DFT results

## Au1 C1 Co1 La2 [P4/mmm, no. 123]
TPSS results
computed band gap: 0.00 eV

## Lu1 S2 Tl1 [R-3m, no. 166]
GW (G₀W₀@r2SCAN) results
computed band gap: 2.11 eV

## 1T-hafnium disulphide [P-3m1, no. 164], +1.5% [11-20] uniaxial strain, lateral dimensions fixed
LDA results
computed band gap: 0.93 eV
experiment: unstrained HfS2 (1T, CdI2-type, P-3m1): band gap 1.99 eV (300 K, optical absorption)

## Br5 La1 Tl2 [Pnma, no. 62]
HSE results
computed band gap: 3.97 eV

## Ce1 Cs1 Na1 S3 [P2_1/m, no. 11]
HSE results
computed band gap: 2.25 eV

## Fe1 Na2 O6 Re1 [R-3, no. 148]
HSE results
computed band gap: 2.63 eV

## orthorhombic zinc tin nitride [Pna2_1, no. 33]
HSE results
computed band gap: 1.41 eV

## Cs1 Eu1 O8 S2 [P-3, no. 147]
HSE results
computed band gap: 3.01 eV

## C2 Hf1 Zr2 [P3m1, no. 156]
LDA results
computed band gap: 0.00 eV

## La2 N4 Sr1 Th1 [Fmm2, no. 42]
HSE results
computed band gap: 1.56 eV

## H1 In1 Se1 [P1, no. 1]
HISS results
computed band gap: 2.35 eV

## O10 Si3 Sr1 Y2 [P2_1/m, no. 11]
HSE results
computed band gap: 6.45 eV